Computed values

Within r2SCAN+rVV10, monoclinic Ac(OH)$_2$I (P2$_1$/m) is found to have an electron effective mass of 0.57 mₑ.
rutile vanadium dioxide (+1% [110] uniaxial strain) was studied in HSE06, where its volume per atom equals 9.8 Å³ per atom. Experimentally, unstrained VO2 (P42/mnm) has a volume of 9.77 Å³/atom (diffraction).